Crystal  Space group  System  Theory  Remark  Result  experimental value
perovskite potassium nickel trifluoride  Pm-3m  transition: Néel  r2SCAN+rVV10 fit to orders  -  Weiss constant from a fit to ordered spin states -491 K; spin-wave bandwidth (total-energy mapping method) 115 meV; magnon velocity from energy mapping 39.8 km/s  Curie-Weiss temperature -851 K (fit above 650 K)
ordered In0.5Al0.5P  P-4m2  on the lattice of GaAlP2  HSE06@PBE  -  theoretical minimum direct band gap 2.449 eV  In0.5Al0.5P (alloy, F-43m): smallest direct gap 2.61 eV (film, 6e+17 carriers per cm³, p-type cladding layer in laser structure, photoreflectance)
cesium monoantimonide  P2_12_12_1  -  HSE06 hybrid DFT  -  theoretical band gap 1.11 eV  band gap 0.8 eV
Tl3SbSe3  P2_13  -  r2SCAN+rVV10  -  volume per atom 30.1 Å3/atom  -
hcp thallium  -  at 1 GPa  r2SCAN meta-GGA  -  volume per atom 29.4 Å3/atom  Tl (P63/mmc) at ambient pressure: volume 28.57 Å³/atom (297 K, diffraction)
NaTlSe  P4/nmm  -  r2SCAN meta-GGA  -  theoretical density 6.06 g cm⁻³; energy relative to competing phases 42 meV per atom; cohesive energy 2.71 eV atom⁻¹  -
CaBeZnAs2  P3m1  -  r2SCAN+rVV10  -  ΔH_f -0.74 eV atom⁻¹  -
fluorite-type lutetium dihydride  -  (111) surface, 8.7 Å film  DFT (PBE)  -  D(E) averaged from about 0.2 eV below to about 0.2 eV above E_F 0.140 states/eV per atom  -
antifluorite lithium sulfide  -  at 20 GPa  PET-OMAD-S (machine-learned potential)  -  Hill-averaged shear modulus G_H 54.38 GPa; Young's modulus (Voigt–Reuss–Hill average) 142.4 GPa; C11 185.7 GPa; C12 94.32 GPa; C44 61.09 GPa; VRH Poisson's ratio 0.310  -
CuAu-ordered GaP0.5As0.5  -  -1% biaxial strain in the (001) plane  DFT (PBEsol)  -  volume per atom 21.1 Å3/atom  -
Li2BaCaH6  Cm  -  r2SCAN meta-GGA  -  theoretical density 2.86 g cm⁻³; energy relative to competing phases 39 meV per atom; cohesive energy 2.70 eV atom⁻¹  -
NbPt2  Immm  -  PET-OMAD-S (machine-learned potential)  -  volume per atom 15.5 Å3/atom  volume 15.60 Å³/atom (diffraction)
FeSi-type osmium monosilicide  -  temperature: 300, doping: 20  a relaxation time of 10 fs in r2SCAN  -  peak thermoelectric power factor (PF) for electrons at 300 K with a constant relaxation time of 10 fs 55.5 μW/(cm K²); peak thermoelectric power factor (PF) for holes at 300 K with a constant relaxation time of 10 fs 24.2 μW/(cm K²)  -
BaCu4As2  R-3m  -  r2SCAN meta-GGA  -  magnetic moment per atom 0.00 μB/atom  -
PtHg2  P4/mmm  -  PET-OMAD-S (machine-learned potential)  -  C44 31.39 GPa; VRH Poisson's ratio 0.368; longitudinal acoustic velocity (polycrystalline average) 3.020 km/s; transverse sound velocity v_t of the polycrystalline aggregate 1.382 km/s; Debye characteristic temperature from elastic data 166.2 K  Debye temperature 167 K (tetragonal, from two-phase Hg63Pt37 sample, Mössbauer recoil-free fraction)
BeZrTe  I4/mmm  -  r2SCAN meta-GGA  the magnetic order is undecided  magnetic moment per atom 0.00 μB/atom  -
hcp magnesium  P6_3/mmc  +4.5% biaxial strain in the (10-10) plane  r2SCAN meta-GGA  -  frequency of the lowest Γ-point optical mode (negative values denote imaginary frequencies) 102.3 cm^-1; dimensionless electron–phonon coupling λ_el-ph 0.269; electron mean free path at 300 K 24.47 nm  unstrained Mg (P63/mmc): electron–phonon coupling constant 0.28 (point-contact (transport-like) lambda, free-electron model, point-contact spectroscopy)
AlB2-type magnesium diboride  P6/mmm  -1% uniaxial strain along [11-20]  RPBE  -  D(E) averaged from about 0.2 eV below to about 0.2 eV above E_F 0.236 states/eV per atom; average band velocity magnitude at E_F 8.281 10⁵ m/s; strain energy E_s 1.203 meV per atom; uniaxial stress σ (positive in tension) -4.106 GPa  -
scandium digermanide  Cmcm  -  linear response in r2SCAN  -  λ 0.50  -
ordered Cs0.5Rb0.5Au  Fm-3m  carriers: holes  a thermal average over PBEsol's bands (fitted to HSE06's, with spin-orbit coupling)  -  HSE06 hole conductivity mass m*_cond 0.177 m_0  -
Al3S4  Fd-3m  neutral V_{Al} (6-fold site), 56-atom cell  AM05  -  D(E) averaged from about 0.4 eV below to about 0.4 eV above E_F 0.168 states/eV per atom  -
rutile tin dioxide  P4_2/mnm  -  HSE06 hybrid DFT  -  theoretical band gap 2.84 eV  band gap 3.6 eV (tetragonal)
KCo3Se6  Cm  -  r2SCAN meta-GGA  -  magnetic moment per atom 0.00 μB/atom  -
orthorhombic bismuth metasilicate  Cmc2_1  -  DFT (PBE)  -  magnetic moment per atom 0.00 μB/atom  -
Tl4CaBr6  C2/m  -  r2SCAN+rVV10  without LO-TO splitting  highest Γ-point phonon frequency 192 cm^-1  -
VSbO4  Cmmm  -  r2SCAN meta-GGA  -  theoretical density 5.95 g cm⁻³; cohesive energy 5.15 eV atom⁻¹  VSbO4 (P42/mnm): density 5980 kg/m³
PtSSe  P-3m1  sheet, 1 layer  PBE+D3(BJ)  -  cleaving energy 0.59 J/m2  -
Tl(PF6)Ar2  P-3m1  -  r2SCAN meta-GGA  -  theoretical density 3.42 g cm⁻³; energy relative to competing phases 20 meV per atom; cohesive energy 3.23 eV atom⁻¹  -
Mn3Fe2O2F8  P21  transition: Curie  r2SCAN+U fit to orders  -  Weiss constant from a fit to ordered spin states -557 K  -
1T-tin diselenide  P-3m1  +1% biaxial strain in the (0001) plane  PBE+D3(BJ)  -  frequency of the lowest Γ-point optical mode (negative values denote imaginary frequencies) 125.8 cm^-1  -
ZnAlF5  Immm  -  DD-r2SCANH with spin-orbit coupling  -  theoretical band gap 12.00 eV  -
YC6  Pm-3m  -  DFT (PBEsol)  -  frequency of the lowest Γ-point optical mode (negative values denote imaginary frequencies) -754.9 cm^-1  -